Simulation summary

Task: estimate the HSE result for trigonal VNpTlCl6 (P-31c, #163).
Answer: theoretical minimum vertical gap between the valence and conduction bands 3.72 eV

Task: estimate the HSE result for CuV3O8 (C2/m) (+0.5% biaxial strain in the (010) plane) (remark: doubtful).
Answer: theoretical energy band gap 2.20 eV

Task: estimate the r²SCAN result for monoclinic La3Si2O7Cl3 (P21, #4).
Answer: stiffness matrix element C46 -3.1 GPa

Task: estimate the r²SCAN result for hexagonal Hf4HgN3 (P63/mmc, #194).
Answer: magnetic moment 0.00 Bohr magnetons per atom

Q: What does r²SCAN give for hexagonal InCu2Y (P63/mmc, #194)?
A: The (ρλ)_max (worst transport axis) is 13.6 ×10⁻¹⁶ Ω m².

Task: estimate the r²SCAN+rVV10 result for monoclinic CoAgTe4 (C2/m, #12).
Answer: C_abs/V of a small sphere in water (400–700 nm) 15 μm²/μm³ and C_abs/V of a small sphere in water (700–1350 nm) 3.6 μm²/μm³

Q: What does HSE06 + SOC give for electrons in HfS2 (P21/m)?
A: The peak τ-scaled power factor σS²/τ at 300 K under the constraint abs(S) ≥ 100 μV K⁻¹ is 4.3 ×10¹⁰ W/(m K² s) and the peak τ-scaled power factor σS²/τ at 600 K under the constraint abs(S) ≥ 100 μV K⁻¹ is 25 ×10¹⁰ W/(m K² s).

Task: estimate the r²SCAN result for η-Sn4Au (Ccce, #68) (spin polarization neglected).
Answer: volume per atom 25.5 Å3/atom
When Sn4Au (Aea2) is measured, the volume is 24.84 Å³/atom (diffraction).

Task: estimate the GGA-PBEsol result for hexagonal CuLaSi (P63/mmc, #194) (cell parameters taken from LaZnSi).
Answer: density of states N(E) averaged over approximately E_F ± 0.2 eV 0.781 states/eV per atom

Q: What does r²SCAN give for Ba2Mg4Sn3Ge (P-4m2)?
A: The Ge 4s orbital occupancy per atom is 1.8, the centroid of the occupied Ge 4s PDOS (E_F = 0) is -7.97 eV, the Ge 4p orbital occupancy per atom is 3.5 and the centroid of the occupied Ge 4p PDOS (E_F = 0) is -2.03 eV.

Q: What does GGA-PBEsol give for cubic CaCs2GeCl6 (Fm-3m, #225)?
A: The static ε_r is 14.0.

Q: What does r²SCAN give for non-crystalline Cu70Zr14P16 (remark: a learned potential made the glass)?
A: The mass density (ρ) is 7.601 g cm⁻³ and the energy of formation is -0.241 eV per atom.